La3IrPd2Sn3 in P-62m by r²SCAN → ΔE_hull 0.0 meV per atom, E_coh 5.07 eV atom⁻¹, Fermi-level density of states 0.34 per eV per atom, bare linear specific-heat coefficient γ_b 7.29 mJ/(mol K²), ρ 9.16 g/cc, SOC-corrected formation energy -0.969 eV atom⁻¹
monoclinic LiOsO₄ in P2/c by r²SCAN → ΔE_hull 15 meV per atom, E_coh 4.88 eV atom⁻¹, Fermi-level density of states 0.31 per eV per atom, bare linear specific-heat coefficient γ_b 4.32 mJ/(mol K²), ρ 6.66 g/cc, SOC-corrected formation energy -1.370 eV atom⁻¹
pyrochlore Lu₂Sn₂O₇ by r2SCAN, quasi-harmonic to first order, at constant pressure, with the electrons' part, if any → r2SCAN isobaric heat capacity at 300 K 218 J/(mol K); vs lab value: heat capacity = 212.4 J/(mol K) (powder, 298.15 K, adiabatic calorimetry)
monoclinic Ag₆Au₃In₂ in C2/m by r²SCAN → ΔE_hull 21 meV per atom, E_coh 3.04 eV atom⁻¹, Fermi-level density of states 0.27 per eV per atom, bare linear specific-heat coefficient γ_b 7.0 mJ/(mol K²), ρ 12.27 g/cc, SOC-corrected formation energy -0.107 eV atom⁻¹
Pd₈Al₂₁ co-doped with Co (2 of 16 Pd sites) and Zn (17 of 42 Al sites) by r²SCAN (remark: it fails the test of stability) → relative volume change upon formation from the pure elements -1.78 %, enthalpy of formation from the elements -0.471 eV/atom, energy with respect to the most stable combination of other phases 0.064 eV/atom
cubic YPd₃S₄ in Pm-3n by r²SCAN → lattice vibrational entropy at 50 K 29.6 J/(mol K), lattice vibrational entropy at 100 K 88.0 J/(mol K), lattice vibrational entropy at 200 K 184.8 J/(mol K), lattice vibrational entropy at 298 K 254.4 J/(mol K), lattice vibrational entropy at 600 K 387.2 J/(mol K), lattice vibrational entropy at 1000 K 488.0 J/(mol K)
monoclinic AuCr₃O₈ in C2/m by r2SCAN+U → C_v(50 K) 48 J/(mol K), C_v(100 K) 100 J/(mol K), C_v(200 K) 174 J/(mol K), C_v(298 K) 216 J/(mol K), C_v(600 K) 269 J/(mol K), C_v(1000 K) 287 J/(mol K)
orthorhombic VO₂F in Pnma by r2SCAN+rVV10 → lattice vibrational entropy at 50 K 5.6 J/(mol K), lattice vibrational entropy at 100 K 20.4 J/(mol K), lattice vibrational entropy at 200 K 51.6 J/(mol K), lattice vibrational entropy at 298 K 78.0 J/(mol K), lattice vibrational entropy at 600 K 135.2 J/(mol K), lattice vibrational entropy at 1000 K 182.8 J/(mol K)
molysite (FeCl₃) in R-3 by r2SCAN+U+rVV10 → C_v(50 K) 25.6 J/(mol K), C_v(100 K) 57.6 J/(mol K), C_v(200 K) 84.4 J/(mol K), C_v(298 K) 92.0 J/(mol K), C_v(600 K) 97.6 J/(mol K), C_v(1000 K) 99.2 J/(mol K); vs lab value: heat capacity = 96.7 J/(mol K) (298 K)
rhombohedral NaBiSe₂ in R-3m by r2SCAN+rVV10, harmonic, at constant volume → harmonic heat capacity at 298 K by r2SCAN 97.2 J/(mol K)
MgHg2S3 in Cmc21 by r2SCAN+rVV10 → C_v(50 K) 52.8 J/(mol K), C_v(100 K) 87.6 J/(mol K), C_v(200 K) 124.8 J/(mol K), C_v(298 K) 137.4 J/(mol K), C_v(600 K) 146.4 J/(mol K), C_v(1000 K) 148.2 J/(mol K)
CoNi3Se4 in P-43m by PBEsol+DMFT → electronic heat capacity coefficient 28.680 mJ/(mol K²)
tetragonal Ca₂MnPt₃Ga₄ in P-4m2 by r²SCAN → ΔE_hull 28 meV per atom, E_coh 4.40 eV atom⁻¹, Fermi-level density of states 0.47 per eV per atom, bare linear specific-heat coefficient γ_b 11.0 mJ/(mol K²), ρ 8.86 g/cc, SOC-corrected formation energy -0.802 eV atom⁻¹
Ni5Cu in P-6m2, (11-20) surface, 3.7 Å film by PBEsol+DMFT → electronic heat capacity coefficient 166.80 mJ/(mol K²)
hexagonal ordered W₀.₈Mo₀.₂N in P-6m2 by PBEsol+DMFT → electronic heat capacity coefficient 2.488 mJ/(mol K²)
hexagonal CaPd₄In₆ in P-6m2 by r²SCAN → ΔE_hull 49 meV per atom, E_coh 3.56 eV atom⁻¹, Fermi-level density of states 0.34 per eV per atom, bare linear specific-heat coefficient γ_b 8.8 mJ/(mol K²), ρ 8.37 g/cc